Within r2SCAN+SOC, monoclinic Al4Cu2TaNb (space group C2) is found to have an average DOS within approximately ±0.4 eV of the Fermi level of 0.652 states/eV per atom. rhombohedral NpSc6O12 (space group R-3) was studied in r²SCAN, where its ΔE to next VB (same spin) equals 0.66 eV and its absolute energy difference between the majority- and minority-spin VBMs equals 0.62 eV. Within r2SCAN+rVV10, C18H18N8NiO2 (space group P-1) is found to have an elastic constant C11 of 29.7 GPa, an elastic constant C12 of 12.5 GPa, an elastic constant C13 of 18.5 GPa, an elastic constant C22 of 18.3 GPa, an elastic constant C23 of 12.5 GPa and an elastic constant C33 of 28.9 GPa. Within r2SCAN + spin-orbit coupling, LuAsSe (space group Pnma) (remark: The undoped crystal's own electrons and holes change the coefficient by 10 μV/K or more up to 10¹⁹ per cm³ at 300 K, up to 10²⁰ at 600 K and up to 10²⁰ at 900 K, and the second set's often at heavier doping and lower temperature too. Those values, of which some even have their sign reversed, hang on the gap, and on giving electrons and holes the same relaxation time. r2SCAN usually makes a gap too narrow) is found to have a σ_a/τ (undoped, 300 K) of 0.18 ×10¹⁸ per Ω m s, a σ_a/τ (undoped, 600 K) of 0.93 ×10¹⁸ per Ω m s, a σ_a/τ (undoped, 900 K) of 2.2 ×10¹⁸ per Ω m s, a σ_b/τ (undoped, 300 K) of 6.3 ×10¹⁸ per Ω m s, a σ_b/τ (undoped, 600 K) of 23 ×10¹⁸ per Ω m s and a σ_b/τ (undoped, 900 K) of 48 ×10¹⁸ per Ω m s. Within r²SCAN, hexagonal tantalum digermanide (space group P6_222) is found to have an average volume per atom of 16.0 Å³/atom. In the lab, it shows a volume of 15.79 Å³/atom (diffraction). a TiO2(110) (P4_2/mnm)/YPtSb(110) junction was studied in r2SCAN+rVV10 with HSE06 band edges, where its barrier height for holes going from TiO2 to YPtSb equals -3.09 eV and its barrier height for electrons going from YPtSb to TiO2 equals -0.36 eV. Within r²SCAN, MnSc2Se2S2 (space group Cm) is found to have an elastic constant C11 of 93.0 GPa, an elastic constant C12 of 27.7 GPa, an elastic constant C13 of 46.1 GPa, an elastic constant C22 of 126 GPa, an elastic constant C23 of 40.3 GPa and an elastic constant C33 of 108 GPa. monoclinic SnSr2Te2S2 (space group P2_1/m) was studied in HSE06 + spin-orbit coupling, where its thermoelectric power of the undoped crystal at 600 K equals -287 μV/K and its thermoelectric power of the undoped crystal at 900 K equals -253 μV/K. Within r2SCAN+rVV10, NpCl3F (space group C2/m) is found to have a magnetization M of 0.60 μ_B/atom. Within r²SCAN, orthorhombic RuMn3N (space group Pmmm) is found to have an elastic constant C11 of 284 GPa, an elastic constant C12 of 85.5 GPa, an elastic constant C13 of 47.9 GPa, an elastic constant C22 of 315 GPa, an elastic constant C23 of 94.8 GPa and an elastic constant C33 of 273 GPa. Within GGA-PBEsol, ScRhTe (space group F-43m) is found to have a ΔE_f of -1.10 eV atom⁻¹. H at an interstitial site complexed with a C substitutional on Al (H_i–C_Al) in sapphire (alumina) was studied in PBE0 (remark: C_Al–H_i(-2) has rearranged away from the named sites), where its pair binding energy for (C_Al–H_i) (q = -2) formed from C_Al (q = -1) + H_i (q = -1) (> 0 is attractive) equals 3.72 eV. Within r²SCAN, AuBe5 (space group F-43m) is found to have a plasma frequency of 5.80 eV, a Fermi velocity v_F (rms) of 8.92 ×10⁵ m/s and a ρ_0λ product of 13.3 ×10⁻¹⁶ Ω m². Within r2SCAN+D4+SOC, orthorhombic LiSb3O4Br2 (space group Amm2) (under biaxial strain of -1% in the (100) plane) is found to have an orientationally averaged effective hole mass (harmonic average) of 0.778 m0, a total energy per atom referenced to zero strain of 1.569 meV per atom and a mean in-plane stress σ_∥ (positive = tensile) of -1.488 GPa. Within r2SCAN+rVV10, tetragonal LaSbS (space group P4/nmm) is found to have an electric field gradient V_zz at La of -1.03 ×10²¹ V/m², a η_Q(La) of 0.00, a La quadrupolar coupling constant C_Q (absolute value) of 5.11 MHz, a highest zero-field quadrupole resonance frequency of the La nuclei of 1.09 MHz, an electric field gradient V_zz at Sb of -41.9 ×10²¹ V/m² and a η_Q(Sb) of 0.00. Within r²SCAN, CaZn2WN4 (space group Pmn21) is found to have an effective LO phonon energy ħω_LO of 64 meV. Within r²SCAN, orthorhombic SnCaSr (space group Pnma) is found to have a Δa/a_0 in percent at a ΔV/V_0 of 1% of 0.41, a Δb/b (%) per 1% ΔV/V of 0.24 and a percent c-axis strain at 1% volumetric strain of 0.35. monoclinic WMoTi4Se2Te10 (space group Cm) (-2% strain applied along the [010] axis) was studied in r2SCAN+rVV10, where its average DOS within approximately ±0.4 eV of the Fermi level equals 0.686 states/eV per atom, its total energy per atom referenced to zero strain equals 2.666 meV per atom and its uniaxial stress (tension positive) equals -1.689 GPa. Within r²SCAN, cubic ZnFe4W (space group F-43m) is found to have a magnetization of 1.21 T and a P(E_F) of 28 %. Within r2SCAN+rVV10, the (112) surface plane of tetragonal Bi4ZnLa2 (space group P-4m2) is found to have a surface formation energy of 0.81 J m-2. triclinic Ga3ZnON3 (space group P1) was studied in r²SCAN, where its electron DOS effective mass equals 0.18 m0, its effective density of states in the conduction band at 300 K equals 1.8e+18 cm^-3, its energy separation to the next conduction band equals 1.78 eV, its hole effective mass equals 0.87 m0, its m_dh* equals 2.3 m0 and its hole effective density of states (Nv) at 300 K equals 8.6e+19 cm^-3. The (211) surface of Ce5Tl3 (space group I4/mcm) (ending in Ce over Ce) was studied in r²SCAN, where its outward relaxation of surface Ce atoms relative to the slab center equals -0.48 Å. Within HSE06, monoclinic AlIn3N2Sb2 (space group Cm) is found to have a computed bandgap energy of 0.00 eV. Th2NAsO (space group P3m1) was studied in HISS, where its computed bandgap energy equals 1.76 eV.